DFT results

## amorphous Sn79Zn21 oxide
r2SCAN+rVV10 results
remark: a learned potential made the glass
average Z*(O): -2.06 e
average Z*(Sn): 4.07 e
average Z*(Zn): 2.24 e

## TlU3O9 (space group Cmmm)
r2SCAN+U results
formation energy per atom: -2.98 eV/atom

## clinopyroxene LiCrGe₂O₆ (space group P2₁/c)
r2SCAN0 results
a: 9.459 Å
lattice parameter b: 8.695 Å
c-axis lattice parameter: 5.319 Å
lattice angle β: 103.00 degrees
lab value: a = 9.792, b = 8.715, c = 5.335 Å (monoclinic pyroxene, low-temperature, 2 K, neutron powder diffraction, on the paper's own axes)

## MgCu₆Ge₂ (space group P4/mmm)
DFT (r2SCAN) results
(ρλ)_max (worst transport axis): 12.0 ×10⁻¹⁶ Ω m²

## LaPtIn₃ (space group I4mm)
DFT (PBEsol) results
lowest optical phonon frequency at Γ (imaginary shown as negative): 32.87 1/cm

## La8Hf15Ir16Cu (space group P-4m2)
DFT (PBEsol) results
average volume per atom: 21.6 A^3/atom

## PdAl (space group P2₁3)
DFT (r2SCAN) results
formation energy per atom: -0.93 eV/atom
lab value: PdAl (phase not stated): formation enthalpy = -185 kJ/mol

## Cs₃AgSe₂ (space group R-3c)
PBEsol, with the gap widened to HSE06's results
electronic part of the relative permittivity after widening the bandgap to that of HSE06: 3.4
static permittivity ε_s (HSE06-corrected band gap): 6.9

## ScPt₂Ga (space group Cmcm)
DFT (r2SCAN) results
real dielectric function ε_1(633 nm): 1.6
imaginary part of the relative permittivity at 633 nm: 19

## Ti4NiPd (space group P4/mmm)
DFT (r2SCAN) results
interband ε_2 at 3 eV: 13
interband ε_2 at 5 eV: 10

## CaNi₃(CO₃)₄ (space group R32)
r2SCAN+U results
energy above hull (E_hull): 22 meV atom⁻¹
calculated density: 3.80 g/cc

## Ni₂InSn (space group P4/mmm)
PET-OMat-S (machine-learned potential) results
average volume per atom: 15.8 A^3/atom

## ordered Ga₀.₅Al₀.₅P (space group P-4m2)
hybrid DFT (HSE06) results
n-type Fermi surface complexity factor N_v*K* from HSE06: 3.5
HSE06 electron effective mass along the lightest direction: 0.34 m₀
maximum eigenvalue of the electron effective mass tensor at the HSE06 level: 0.54 m₀
minimum vertical separation between the two lowest conduction bands near the CBM (HSE06): 0.01 eV
assured HSE06 conduction-band complexity factor: 2.7
assured electron density-of-states effective mass (HSE06): 0.70 m₀

## 6H-barium ruthenium trioxide (space group P6₃/mmc), temp. 600 K
DFT (r2SCAN) results
frequency below which phonons contribute 50% of κ_L: 61 1/cm
frequency below which phonons contribute 90% of κ_L: 217 1/cm

## ordered NbNiGe₀.₅Si₀.₅(010) surface (space group Pmc2₁), slab thickness = 21.3 Å
DFT (r2SCAN) results
density of states within about 0.2 eV of the Fermi energy: 0.699 states/eV per atom

## ordered CdSiAs₁.₅P₀.₅ (space group C2), positive charge carriers (holes)
r2SCAN+SOC results
largest ratio of power factor to scattering time at 300 K: 18 ×10¹⁰ W/(m K² s)
largest ratio of power factor to scattering time at 600 K: 45 ×10¹⁰ W/(m K² s)
largest ratio of power factor to scattering time at 900 K: 64 ×10¹⁰ W/(m K² s)